First-principles data

Within DFT (r2SCAN), orthorhombic Ga1 Rh1 V2 (Pmmn, orthorhombic) is found to have an energy above the hull (EAH) of 48 meV atom⁻¹, a cohesive energy of 4.83 eV/atom, a Fermi-level density of states of 0.46 per eV per atom, a bare electronic specific heat coefficient γ of 4.28 mJ/(mol K²) and a density of 8.30 g cm⁻³.
Within DFT (r2SCAN), rhombohedral Ni9 Sc1 Sr2 (R-3m, rhombohedral) is found to have an energy above the hull (EAH) of 107 meV atom⁻¹, a cohesive energy of 4.17 eV/atom, a Fermi-level density of states of 0.61 per eV per atom, a bare electronic specific heat coefficient γ of 17.4 mJ/(mol K²) and a density of 7.14 g cm⁻³.
corundum-type V2O3 (R-3c, rhombohedral) was studied in PBEsol+DMFT, where its Sommerfeld constant equals 79.90 mJ/(mol K²).
Experiment gives Rh0.8Ru0.2 (alloy, Fm-3m) a Sommerfeld coefficient of 4.59 mJ/(mol K²) (low-temperature specific heat). Within DFT (r2SCAN), tetragonal Rh4 Ru1 (I4/m, tetragonal) is found to have an energy above the hull (EAH) of 19 meV atom⁻¹, a cohesive energy of 5.60 eV/atom, a Fermi-level density of states of 1.22 per eV per atom, a bare electronic specific heat coefficient γ of 14.40 mJ/(mol K²) and a density of 12.46 g cm⁻³.
tetragonal Co3 Ga2 Ta1 (P4/mmm, tetragonal) was studied in DFT (r2SCAN), where its energy above the hull (EAH) equals 108 meV atom⁻¹, its cohesive energy equals 4.84 eV/atom, its Fermi-level density of states equals 0.48 per eV per atom, its bare electronic specific heat coefficient γ equals 6.72 mJ/(mol K²), its density equals 10.86 g cm⁻³ and its E_form (SOC) equals -0.203 eV/atom.
hexagonal In1 N1 Sc2 (P6_3/mmc, hexagonal) was studied in first-order quasi-harmonic phonons in HSE06 (with r²SCAN's k-mesh correction), where its coefficient of linear thermal expansion αL at 300 K, averaged over directions (HSE06 hybrid functional) equals 9.3 ppm/°C, its HSE06 mean CLTE, 300 K to 1000 K equals 10.4 ppm/°C, its HSE06-calculated mean Grüneisen constant at 300 K equals 1.42, its HSE06-calculated thermal pressure slope αV·KT at 300 K equals 3.01 MPa/K, its Reuss bulk modulus BR at 300 K (HSE06) equals 105.7 GPa and its constant-pressure heat capacity Cp at 300 K (HSE06) equals 88.4 J/(mol K).
Experimentally, MgSe (phase not stated) has a standard entropy of 62.8 J/(mol K) (298 K). Experimentally, MgSe (rock salt, Fm-3m) has a heat capacity of 47.98 J/(mol K) (298 K). Within DFT (PBEsol), wurtzite MgSe (P6_3mc, hexagonal) is found to have a frequency of the lowest Γ-point optical mode (negative values denote imaginary frequencies) of 53.87 cm^-1, an isotropically averaged linear thermal expansion coefficient (TEC) at 300 K of 4.049 ppm/°C, an average Grüneisen parameter at 300 K of 0.399, an isobaric heat capacity at 300 K of 46.06 J/(mol K) and an entropy at 298.15 K of 66.84 J/(mol K).
Within DFT (r2SCAN), cubic Mo5 V3 (Im-3m, cubic) is found to have a frequency of the lowest Γ-point optical mode (negative values denote imaginary frequencies) of 188.6 cm^-1, an isotropically averaged linear thermal expansion coefficient (TEC) at 300 K of 5.556 ppm/°C, an average Grüneisen parameter at 300 K of 1.586, an isobaric heat capacity at 300 K of 186.24 J/(mol K) and an entropy at 298.15 K of 211.84 J/(mol K).
Within PBEsol+DMFT, cubic Ni3 S4 Sn1 (P-43m, cubic) is found to have a Sommerfeld constant of 30.328 mJ/(mol K²).
Within PBEsol+DMFT, monoclinic Au2 Ni1 Sn4 (C2/m, monoclinic) is found to have a Sommerfeld constant of 7.364 mJ/(mol K²).
triclinic Cl6 Cr1 Cu2 (P-1, triclinic) was studied in r²SCAN+U+rVV10, where its energy above the hull (EAH) equals 20 meV atom⁻¹, its Fermi-level density of states equals 0.61 per eV per atom, its bare electronic specific heat coefficient γ equals 12.87 mJ/(mol K²) and its density equals 3.52 g cm⁻³.
Within a learned potential, harmonic, at constant volume, without any electrons' part, on a structure that the potential relaxed and DFT didn't, orthorhombic Cu2 Li1 P1 S4 (Pmn2_1, orthorhombic) is found to have a harmonic vibrational heat capacity at T = 298 K using a machine-learning force field (MLFF) of 171.2 J/(mol K).
Within DFT (r2SCAN), tetragonal Al2 Ni2 Sc1 (P4/nmm, tetragonal) is found to have an energy above the hull (EAH) of 138 meV atom⁻¹, a cohesive energy of 4.62 eV/atom, a Fermi-level density of states of 0.54 per eV per atom, a bare electronic specific heat coefficient γ of 6.40 mJ/(mol K²) and a density of 4.79 g cm⁻³.
Within a learned potential, harmonic, at constant volume, without any electrons' part, on a structure that the potential relaxed and DFT didn't, trigonal Mg7 O12 Sn1 Zn4 (P3m1, trigonal) is found to have a harmonic vibrational heat capacity at T = 298 K using a machine-learning force field (MLFF) of 485 J/(mol K).
triclinic Mg1 O15 V6 (P1, triclinic) was studied in r²SCAN+U, where its energy above the hull (EAH) equals 49 meV atom⁻¹, its Fermi-level density of states equals 0.05 per eV per atom, its bare electronic specific heat coefficient γ equals 2.4 mJ/(mol K²) and its density equals 3.69 g cm⁻³.
tetragonal ordered Zr0.5Ti0.5SiSe (P4mm, tetragonal) was studied in PBEsol+DMFT, where its Sommerfeld constant equals 0.489 mJ/(mol K²).
hexagonal B1 Ga1 Ti1 (P-6m2, hexagonal) was studied in PBEsol+DMFT, where its Sommerfeld constant equals 0.879 mJ/(mol K²).
Ni4AuSn5 (P4/mmm) was studied in PBEsol+DMFT, where its Sommerfeld constant equals 15.07 mJ/(mol K²).
Y6PS5 (C2/m) was studied in DFT (r2SCAN), where its energy above the hull (EAH) equals 0.0 meV atom⁻¹, its cohesive energy equals 5.81 eV/atom, its Fermi-level density of states equals 0.39 per eV per atom, its bare electronic specific heat coefficient γ equals 10.9 mJ/(mol K²) and its density equals 4.68 g cm⁻³.
Within DFT (r2SCAN), orthorhombic Co1 Mn2 Si1 (Pmmm, orthorhombic) is found to have an energy above the hull (EAH) of 114 meV atom⁻¹, a cohesive energy of 4.24 eV/atom, a Fermi-level density of states of 0.40 per eV per atom, a bare electronic specific heat coefficient γ of 3.72 mJ/(mol K²) and a density of 6.91 g cm⁻³.
Within DFT (PBEsol), orthorhombic ordered In0.2Ga0.2Al0.6Sb (Imm2, orthorhombic) is found to have a frequency of the lowest Γ-point optical mode (negative values denote imaginary frequencies) of 36.44 cm^-1, an isotropically averaged linear thermal expansion coefficient (TEC) at 300 K of 3.600 ppm/°C, an average Grüneisen parameter at 300 K of 0.430, an isobaric heat capacity at 300 K of 46.60 J/(mol K) and an entropy at 298.15 K of 74.82 J/(mol K).
orthorhombic Ni3 Ta1 (Pmmn, orthorhombic) (+2% uniaxial strain along [100]) was studied in PBEsol+DMFT, where its Sommerfeld constant equals 6.696 mJ/(mol K²).
Within DFT (r2SCAN), SrPd12Si6 (R-3m) is found to have an energy above the hull (EAH) of 31 meV atom⁻¹, a cohesive energy of 4.84 eV/atom, a Fermi-level density of states of 0.42 per eV per atom, a bare electronic specific heat coefficient γ of 18.6 mJ/(mol K²) and a density of 8.31 g cm⁻³.
monoclinic Ir1 La6 N1 Pt2 (P2_1/c, monoclinic) was studied in DFT (r2SCAN), where its energy above the hull (EAH) equals 45 meV atom⁻¹, its cohesive energy equals 5.69 eV/atom, its Fermi-level density of states equals 0.83 per eV per atom, its bare electronic specific heat coefficient γ equals 19.5 mJ/(mol K²), its density equals 8.74 g cm⁻³ and its E_form (SOC) equals -0.982 eV/atom.
monoclinic Co1 Ge4 Ir2 (C2/m, monoclinic) was studied in DFT (r2SCAN), where its energy above the hull (EAH) equals 61 meV atom⁻¹, its cohesive energy equals 5.12 eV/atom, its Fermi-level density of states equals 0.46 per eV per atom, its bare electronic specific heat coefficient γ equals 7.49 mJ/(mol K²), its density equals 10.68 g cm⁻³ and its E_form (SOC) equals -0.186 eV/atom.
Measurements on CuZn (Pm-3m) find a heat capacity of 49.2 J/(mol K) (298 K). Within DFT (PBEsol), beta-brass (CuZn) (Pm-3m, cubic) is found to have an isotropically averaged linear thermal expansion coefficient (TEC) at 300 K of 18.19 ppm/°C, an average Grüneisen parameter at 300 K of 2.370, an isobaric heat capacity at 300 K of 49.68 J/(mol K) and an entropy at 298.15 K of 72.58 J/(mol K).
The (110) facet of tetragonal Ir1 Ni1 O4 (I4_1md, tetragonal) (4.4 Å film) was studied in PBEsol+DMFT, where its Sommerfeld constant equals 20.088 mJ/(mol K²).
Within PET-OMAD-S (machine-learned potential), MgBeSe2 (P-4m2) is found to have an isotropically averaged linear thermal expansion coefficient (TEC) at 300 K of 7.657 ppm/°C, an average Grüneisen parameter at 300 K of 0.785, an isobaric heat capacity at 300 K of 87.36 J/(mol K) and an entropy at 298.15 K of 110.72 J/(mol K).
Within PBEsol+DMFT, orthorhombic Cu1 Mn1 Sc2 Sn4 (Amm2, orthorhombic) (on the lattice of Sc2MnCuGa4) is found to have a Sommerfeld constant of 11.120 mJ/(mol K²).
hexagonal Al11 Ga1 (P6/mmm, hexagonal) was studied in DFT (r2SCAN), where its energy above the hull (EAH) equals 117 meV atom⁻¹, its cohesive energy equals 3.41 eV/atom, its Fermi-level density of states equals 0.39 per eV per atom, its bare electronic specific heat coefficient γ equals 11.0 mJ/(mol K²) and its density equals 3.06 g cm⁻³.
As measured, Nb0.75Sb0.25 (alloy, Pm-3n) at ambient pressure has a heat capacity of 24.45 J/(mol K) (300 K, heat-pulse calorimetry). cubic Nb3 Sb1 (Pm-3n, cubic) (at 8 GPa) was studied in DFT (r2SCAN), where its frequency of the lowest Γ-point optical mode (negative values denote imaginary frequencies) equals 121.3 cm^-1, its isotropically averaged linear thermal expansion coefficient (TEC) at 300 K equals 5.630 ppm/°C, its average Grüneisen parameter at 300 K equals 1.633, its isobaric heat capacity at 300 K equals 95.36 J/(mol K) and its entropy at 298.15 K equals 120.40 J/(mol K).
hexagonal B8 Ti1 Y3 (P6/mmm, hexagonal) was studied in DFT (PBEsol), where its isotropically averaged linear thermal expansion coefficient (TEC) at 300 K equals 6.197 ppm/°C, its average Grüneisen parameter at 300 K equals 1.294, its isobaric heat capacity at 300 K equals 210.5 J/(mol K) and its entropy at 298.15 K equals 168.6 J/(mol K).